{"compound": "ZnAu₂Cu", "space_group": "P4mm", "method": "r²SCAN-L", "density of states N(E) averaged over approximately EF ± 0.2 eV [states/eV per atom]": 0.266, "average vF [10⁵ m/s]": 11.56}
{"compound": "ScYLa₂Te₄", "space_group": "P2/m", "method": "r²SCAN+rVV10", "reflectance dip wavelength [nm]": 500, "reflectivity at the dip wavelength [%]": 12}
{"compound": "U₃NaRb₃S₈", "space_group": "R3̄m", "method": "r²SCAN+rVV10", "effective mass of electrons in the (001) plane [mₑ]": 2.9}
{"compound": "SnSeTe", "space_group": "C2/m", "system": "+1% biaxial strain parallel to (100)", "method": "WC", "remark": "doubtful: the average over energy may be far from the value at the Fermi level itself, and can even change the other way", "density of states N(E) averaged over approximately EF ± 0.2 eV [states/eV per atom]": 0.452}
{"compound": "CdLi₂GeSe₂Te₂", "space_group": "C2", "method": "hybrid DFT (HSE06)", "theoretical bandgap [eV]": 1.96}
{"compound": "Ce₄Si₂O₇S₃", "space_group": "I4₁/amd", "method": "DFT (r2SCAN)", "ΔEf [eV/atom]": -3.15}
{"compound": "Sr2Cr3As2O2", "space_group": "I4/mmm", "system": "dilute P solute", "method": "DFT (r2SCAN)", "remark": "it replaces As; with a chemical potential of -1.06 eV for the replaced atom", "heat of solution ΔH_sol from the pure element [eV]": -1.27}
{"compound": "Hf₂Ca₃Ge", "space_group": "P2₁/m", "method": "DFT (r2SCAN)", "remark": "the magnetic order is undecided", "abs(P(EF)) [%]": 13}
{"compound": "In₂Li₂SiSe₆", "space_group": "Cc", "experiment": "band gap 2.54 eV (powder)", "method": "optB88-vdW", "theoretical minimum direct energy gap [eV]": 1.34}
{"compound": "ReNaRbBr₆", "space_group": "P3̄1c", "method": "r²SCAN+rVV10", "mean atomic volume [Å³/atom]": 34.8}
{"compound": "C12H22CaO14", "space_group": "C2", "method": "r²SCAN+rVV10 and r²SCAN", "electron polaron coupling constant α": 5.54, "average LO phonon energy [meV]": 59}
{"compound": "AlCa₃P₃", "space_group": "Pnma", "system": "Mg-for-Al substitution, growth conditions giving the lowest defect formation energy", "method": "r²SCAN with HSE06 band edges", "remark": "further charges may be stable", "formation energy in the +1 charge state with the Fermi level at the valence band maximum [eV]": 1.02, "formation energy in the 0 charge state with the Fermi level at the valence band maximum [eV]": 0.72, "formation energy in the -1 charge state with the Fermi level at the valence band maximum [eV]": 0.97}
{"compound": "Pt₆TiY", "space_group": "P4/mmm", "method": "PBEsol+SOC", "total e–ph coupling constant": 0.17, "partial λ of the lowest three phonon branches relative to λ_tot [%]": 25, "Tc [K]": 0.00, "Tc^aniso [K]": 0.00, "renormalized Sommerfeld coefficient γ0(1 + λep) [mJ/(K² mol of formula units)]": 9.9, "spin-summed density of states at the Fermi energy [per eV per atom]": 0.45}
{"compound": "Y3BiO6", "space_group": "R-3", "method": "DFT (r2SCAN)", "O 2p orbital occupancy per atom": 5.0, "occupied O 2p band centre relative to the VBM [eV]": -2.94}
{"compound": "MoSr₂O₄", "space_group": "Immm", "method": "r²SCAN+U", "average net Bader charge per Sr atom [e]": 1.59, "average net Bader charge per Mo atom [e]": 2.29, "average net Bader charge per O atom [e]": -1.37}
{"compound": "CoY₃", "space_group": "Pnma", "method": "r²SCAN+rVV10", "density of states N(E) averaged over approximately EF ± 0.4 eV [states/eV per atom]": 1.071}
{"compound": "AlAuBaGe₂", "space_group": "I4mm", "method": "MACE-MPA-0 (machine-learned potential)", "C44 [GPa]": 31.48, "Poisson's ratio (Voigt–Reuss–Hill average)": 0.316, "longitudinal sound velocity vl (polycrystalline) [km/s]": 3.418, "transverse sound velocity vt of the polycrystalline aggregate [km/s]": 1.774, "θD^el [K]": 206.5}
{"compound": "FePtSbO6", "space_group": "P-31c", "system": "(10-12) surface, ending in 2 O over 2 O and PtSb, from the bulk band edges", "method": "r²SCAN+U", "surface IP [eV]": 7.07}
{"compound": "Cu₂CdGeS₄ (010)/Bi₂Te₃ (0001)", "method": "r²SCAN+rVV10", "work of separation (WoS) [J m-2]": 0.27, "shortest interatomic distance across the interface [Å]": 3.51, "interface dipole [eV]": 0.07}
{"compound": "Sc₂MnS₄", "space_group": "C2/m", "method": "DFT (r2SCAN)", "electron effective mass along [010] [mₑ]": 0.39, "electron m* at 10° relative to the a–b plane normal [mₑ]": 1.3, "conduction-band effective mass at 10° from the a axis [mₑ]": 2.7}
{"compound": "Co₂Y₃", "space_group": "Cmmm", "method": "DFT (r2SCAN)", "largest spin magnetic moment in an atom-centered sphere [μB]": 1.44}
{"compound": "TaSbO₅", "space_group": "C2/c", "system": "substitutionally disordered alloy", "method": "DFT (r2SCAN)", "ΔE_mix [meV per atom]": -11.9, "solid-solution interaction parameter W [eV per shared site]": -0.166, "density ρ [g/cc]": 7.72, "volume in excess of the Vegard's law prediction [%]": 0.0}
{"compound": "Sn₅Ni₅Nb₄", "space_group": "I4̄", "method": "DFT (r2SCAN)", "Sn 5p orbital occupancy per atom": 2.9, "occupied Sn 5p band centre relative to the VBM [eV]": -2.50}
{"compound": "ScCuBaSe₃", "space_group": "Cmcm", "method": "HSE06+SOC", "ni(900 K) [per cm³]": 1.1e+16}